formula & space group & case & experiment & method & remark & result \\
\hline
Li$_2$B$_2$S$_5$ & Cmcm & - & - & r2SCAN & - & average self-force constant of Li 30 N/m; average self-force constant of B 327 N/m; average self-force constant of S 199 N/m \\
ordered Cd$_{0.5}$Zn$_{0.5}$GeP$_2$ & I$\bar{4}$ & substitutional vanadium impurity at the Zn site & - & r2SCAN with HSE06 band edges & further charges may be stable & full width at half maximum of the emission band at 300 K for electron capture at charge +1 0.24 eV \\
film of ErGa$_3$ on 3C-SiC(110) & - & - & - & r2SCAN & - & interface energy 1.89 J m-2 \\
chromium(II) orthophosphate (Cr$_3$(PO$_4$)$_2$) & P$\bar{1}$ & - & - & r2SCAN+U & - & Neel temperature 46 K; mean-field ordering temperature 170 K; paramagnetic Curie–Weiss temperature -165 K; width of the magnon spectrum 25 meV; maximum spin wave speed c$_{max}$ 6.4 km/s; slowest spin-wave velocity v$_{sw}$ 1.5 km/s \\
SiGe3 & R3m & +1.5% biaxial strain in the (0001) plane & - & Tersoff (force field) & - & lowest optical phonon frequency at Γ (imaginary shown as negative) 77.85 1/cm \\
orthorhombic Cu$_3$Al(100) on a cubic copper(111) substrate & - & - & - & r2SCAN+rVV10 & - & W$_{sep}$ 3.57 J m-2; shortest nearest-neighbour distance across the interface 2.53 Å; ΔΦ (Cu$_3$Al relative to Cu) -0.0858 eV \\
AlTaO4 & I41md & Cl on O's site, site 8b at 0 0.2 0.25, in the growth that favours it most & - & r2SCAN with HSE06 band edges & further charges may be stable & energy of formation for net charge +1 with the electron chemical potential at the VBM -1.10 eV; energy of formation for net charge 0 with the electron chemical potential at the VBM 2.46 eV \\
FeFrI$_3$ & C2/c & - & - & HSE06 & - & calculated smallest direct gap 3.48 eV; calculated band gap with SOC 3.14 eV \\
C4H12Cl2CoN20 & P4nc & at 8 GPa & C4H12Cl2CoN20 (P4nc) at ambient pressure: volume = 10.23 Å³/atom (153 K, diffraction) & PBEsol & - & volume 8 Å³ per atom \\
CaZrSi2O7 & C2 & holes & - & HSE06 with spin–orbit coupling & - & Seebeck coefficient at 300 K and a carrier concentration of 1e+18 cm⁻³ 712 μV K⁻¹; Seebeck coefficient at 300 K and a carrier concentration of 1e+19 cm⁻³ 514 μV K⁻¹; Seebeck coefficient at 300 K and a carrier concentration of 1e+20 cm⁻³ 318 μV K⁻¹; Seebeck coefficient at 300 K and a carrier concentration of 1e+21 cm⁻³ 138 μV K⁻¹ \\
FeSn3Te & Pm-3m & - & - & r2SCAN+rVV10 & - & barycentre of the filled part of the Te 5s band referenced to the valence band edge E$_v$ -10.72 eV; 5p orbital population per Te atom (occupied states) 4.5; barycentre of the filled part of the Te 5p band referenced to the valence band edge E$_v$ -2.05 eV \\
NbFr$_2$SeCl$_5$ & I4mm & - & - & PBEsol & - & calculated E$_g$ (direct) 1.677 eV \\